DFT results

Experimentally, unstrained CdTe (F-43m) has a volume of 34.01 Å³/atom (diffraction). With DFT (PBEsol), we obtain for zinc blende CdTe ((001) in-plane biaxial strain of +0.5%) an average volume per atom of 34 Å³/atom.
Experiment gives unstrained Si (Fd-3m) a volume of 20.02 Å³/atom (298 K, diffraction). Calculations on lonsdaleite Si (+0.5% uniaxial strain parallel to [11-20]) with r2SCAN meta-GGA yield an average volume per atom of 20 Å³/atom.
Calculations on AsCl2F in P-1 with r2SCAN+rVV10 yield an average volume per atom of 25 Å³/atom.
With r2SCAN+rVV10, we obtain for Rb3In2As3 in P-62m an average volume per atom of 35 Å³/atom.
Calculations on Cd3S2Se in P-3m1 ((10-10) in-plane biaxial strain of +1.5%) with PET-OMat-S (machine-learned potential) yield an average volume per atom of 22 Å³/atom.
Calculations on zinc blende SnSi with GFN1-xTB (tight binding) yield an average volume per atom of 27 Å³/atom.
Experimentally, CoO(OH) (P63/mmc) has a volume of 7.77 Å³/atom (diffraction). Calculations on CoO(OH) in P3m1 (non-spin-polarized) with r2SCAN+rVV10 yield an average volume per atom of 8 Å³/atom.
Calculations on CaCu2O2 in I4_1/amd (+1.6% uniaxial strain parallel to [110]) with MACE-MPA-0 (machine-learned potential) yield an average volume per atom of 14 Å³/atom.
When unstrained MgCo6Ge6 (P6/mmm) is measured, the volume is 13.27 Å³/atom (diffraction). Calculations on MgCo6Ge6 in P6/mmm (+1.2% uniaxial strain along [11-20]) with DFT (PBEsol) yield an average volume per atom of 13 Å³/atom.
Calculations on VBrCl2 in C2/c with r2SCAN+U yield an average volume per atom of 25 Å³/atom.
Calculations on RbLiPt in P6_3/mmc with r2SCAN meta-GGA yield an average volume per atom of 27 Å³/atom.
With r2SCAN meta-GGA, we obtain for MnCo7 in R-3m an average volume per atom of 11 Å³/atom.
With r2SCAN meta-GGA, we obtain for Li11MoTc9O40 in Amm2 an average volume per atom of 13 Å³/atom.
With r2SCAN meta-GGA, we obtain for Li2Sr2MgTl5 in P4/mbm an average volume per atom of 26 Å³/atom.
Calculations on CuHgTeI in Pmma with r2SCAN+rVV10 yield an average volume per atom of 31 Å³/atom.
With r2SCAN+U, we obtain for Li5Co3O8 in P2/m an average volume per atom of 8 Å³/atom.
With r2SCAN+rVV10, we obtain for SrAc2Te7 in Cmmm an average volume per atom of 35 Å³/atom.
With DFT (PBE), we obtain for TiSiO4 in P2 ((010) in-plane biaxial strain of +2%) an average volume per atom of 17 Å³/atom.
With r2SCAN meta-GGA, we obtain for Ta2NiH in C2/m an average volume per atom of 12 Å³/atom.
As measured, CsSi (P-43n) has a volume of 38.53 Å³/atom (293 K, diffraction). With r2SCAN+rVV10, we obtain for CsSi in C2/c an average volume per atom of 38 Å³/atom.
When unstrained Re (P63/mmc) is measured, the volume is 14.71 Å³/atom (diffraction). With DFT (PBE), we obtain for hcp Re in P63/mmc (-2.4% biaxial strain in the (0001) plane) an average volume per atom of 14 Å³/atom.
With r2SCAN meta-GGA, we obtain for Ir2FeGa in Fm-3m an average volume per atom of 14 Å³/atom.
Calculations on Rb2NiAs2 in Cmcm with r2SCAN meta-GGA yield an average volume per atom of 30 Å³/atom.
When FeSe2 (Pnnm) is measured, the volume is 16.61 Å³/atom (diffraction). Calculations on marcasite-type FeSe2 in Pnnm with DFT (PBE) yield an average volume per atom of 17 Å³/atom.